Computed values

baddeleyite-type NOTa, (001) plane strained biaxially by -1% / r²SCAN / static dielectric constant ε<sub>0</sub> 24.4
rhombohedral BaF<sub>6</sub>Ir in R-3 / r2SCAN and HSE06 / static dielectric constant ε<sub>0</sub> 7.5
spinel CdCr2S4 in Fd-3m / r2SCAN and HSE06 / static dielectric constant ε<sub>0</sub> 10.3 [experiment: static permittivity = 9.79 (spinel, 300 K)]
hexagonal BeCe<sub>3</sub>CrS<sub>7</sub> in P6<sub>3</sub> / r2SCAN+U and PBEsol+U / static dielectric constant ε<sub>0</sub> 17.9
rhombohedral B<sub>6</sub>CdO<sub>18</sub>SnSr<sub>6</sub> in R-3 / r²SCAN / static dielectric constant ε<sub>0</sub> 10.8
rhombohedral Ag<sub>6</sub>O<sub>6</sub>P<sub>2</sub>SSe in R3 / r²SCAN / static dielectric constant ε<sub>0</sub> 10.0
two-layer pseudowollastonite (CaO<sub>3</sub>Si), uniaxially strained by +2.4% along [001] / GGA-PBEsol / static dielectric constant ε<sub>0</sub> 10.7 [experiment: unstrained CaO3Si (α, C2/c): static permittivity = 6.82 (ceramic, microwave frequency)]
monoclinic ordered Zr<sub>0.5</sub>Ti<sub>0.5</sub>O<sub>2</sub> in P2/c / r²SCAN / static dielectric constant ε<sub>0</sub> 28.6 [experiment: Zr0.5Ti0.5O2 (phase not stated): static permittivity = 39 (ceramic, cation-ordered, at 8.6 GHz)]
rhombohedral ordered Ba<sub>0.5</sub>Sr<sub>0.5</sub>Te in R-3m / r2SCAN and r2SCAN+rVV10 / static dielectric constant ε<sub>0</sub> 10.7
GdB3O6 in C2/c / r2SCAN and HSE06 / static dielectric constant ε<sub>0</sub> 8.9
rhombohedral Cl<sub>18</sub>Nb<sub>6</sub>Tl<sub>2</sub>V in R-3 / r2SCAN+U and HSE06 / static dielectric constant ε<sub>0</sub> 12.1
orthorhombic ordered ZnS<sub>0.2</sub>Te<sub>0.8</sub> in Imm2 / GGA-PBEsol (remark: doubtful) / static dielectric constant ε<sub>0</sub> 11.5
monoclinic Cr<sub>2</sub>FeS<sub>4</sub> in C2/m / r2SCAN+U and PBEsol+U / static dielectric constant ε<sub>0</sub> 16.1 [experiment: Cr2FeS4 (Fd-3m): static permittivity = 21.4 (powder, 5 K, kHz dielectric spectroscopy)]
K2H2S in C2/c / r²SCAN / static dielectric constant ε<sub>0</sub> 7.2
Hf3SiO8 in I-42m / r²SCAN / static dielectric constant ε<sub>0</sub> 19.8
orthorhombic MgO<sub>6</sub>V<sub>2</sub> in Amm2 / r²SCAN / static dielectric constant ε<sub>0</sub> 12.0
triclinic Bi<sub>2</sub>O<sub>5</sub>S in P1 / r²SCAN / static dielectric constant ε<sub>0</sub> 33.9
CaCuSF in P4/nmm / r²SCAN / static dielectric constant ε<sub>0</sub> 13.9
rhombohedral ErLiS<sub>2</sub> in R-3m / r²SCAN / static dielectric constant ε<sub>0</sub> 18.0
rhombohedral Bi<sub>2</sub>CaO<sub>6</sub>Ti in R3 / r²SCAN / static dielectric constant ε<sub>0</sub> 34.9
monoclinic AsCuO<sub>4</sub> in C2/m / r2SCAN and r2SCAN+rVV10 / static dielectric constant ε<sub>0</sub> 12.7
Ba3PtAl10O20 in C2/m / r²SCAN / static dielectric constant ε<sub>0</sub> 9.9
orthorhombic KO<sub>6</sub>Te<sub>2</sub>Y in Pnma / r²SCAN / static dielectric constant ε<sub>0</sub> 9.4
BeZn3Te4 in I-42m / r²SCAN / static dielectric constant ε<sub>0</sub> 10.0